Computed values

formula, space group, theory, result, expt.
CrNiP, "Pnma, orthorhombic", DFT (r2SCAN), largest atomic moment 2.83 μB; magnetisation 0.99 T; size of the spin polarisation at Fermi level 75 %, "net moment 0.272 μB/atom (with 9.7% by weight of a second CrNiP phase, at 4.2 K, from an Arrott plot of magnetisation, on a polycrystal)"
BaO₃Re, "Pm-3m, cubic", DFT (r2SCAN), largest atomic moment 1.21 μB; magnetisation 0.00 T; lead of parallel spins over the best other order -418 meV per magnetic atom, -